First-principles data

formula & symmetry & case & method & volume [Å³/atom] & experiment \\
\hline
GaAlN$_2$ & Pmmn, no. 59 & at 4 GPa & LDA & 8.6 & - \\
Sc2InAlN4 & R-3m & - & rMS-RPBEl & 11.2 & - \\
AlBiO3 & C2/m & -1% biaxial strain in the (001) plane & PBEsol & 12.0 & - \\
CdZrSeO$_6$ & P312, no. 149 & - & HSE06 & 12.4 & - \\
LiErO$_2$ & I4$_1$/amd, no. 141 & - & r2SCAN & 12.2 & volume 12.53 Å³/atom (diffraction) \\
SrCu$_3$Si & P4/nmm, no. 129 & - & HSE06 & 18.2 & - \\
WSn$_3$S$_3$Se$_5$ & P3m1, no. 156 & - & rVV10 & 24.4 & - \\
MgCdS$_2$ & R3m, no. 160 & +0.75% biaxial strain in the (0001) plane & r2SCAN & 24.2 & - \\
MoCoPd3P5 & P21 & - & r2SCAN+rVV10 & 14.3 & - \\
Cu$_3$ZnO$_4$ & P$\bar{4}$m2, no. 115 & - & r2SCAN & 11.0 & - \\
Mg5Au4Zn4 & I4/m & - & r2SCAN & 17.8 & - \\
ScRuB$_2$ & Pnma, no. 62 & - & r2SCAN & 11.2 & - \\
LiNbIrIn & F$\bar{4}$3m, no. 216 & - & r2SCAN & 15.9 & - \\
Ge3Si2C & P3m1 & +2.4% biaxial strain in the (11-20) plane & LDA & 18.6 & - \\
Au (gold) & - & - & rSCAN & 17.8 & volume 16.88 Å³/atom (293 K, diffraction) \\
defect chalcopyrite HgIn$_2$Te$_4$ & - & - & MS2 & 35.2 & volume 33.81 Å³/atom (diffraction) \\
Na$_8$Sb$_2$S & C2/m, no. 12 & - & r2SCAN+rVV10 & 26.1 & - \\
MgZrTiO$_5$ & Cmc2$_1$, no. 36 & - & PBEsol & 12.3 & - \\
HfCuAg$_2$ & Fm$\bar{3}$m, no. 225 & - & r2SCAN & 16.8 & - \\
monoclinic lanthanum phosphate & - & - & revTPSS & 12.9 & volume 12.79 Å³/atom (diffraction) \\
post-perovskite magnesium metagermanate & Cmcm, no. 63 & - & PBEsol & 9.2 & MgGeO3 (C2/c): volume 10.88 Å³/atom (293 K, diffraction) \\
HfPtSSe3 & P3m1 & - & r2SCAN+D3(BJ) & 22.9 & - \\
LaIrP$_2$ & R$\bar{3}$m, no. 166 & - & r2SCAN & 18.7 & - \\
tetragonal tungsten(VI) oxide & P4/ncc, no. 130 & - & HSE06 & 13.7 & volume 13.74 Å³/atom (diffraction) \\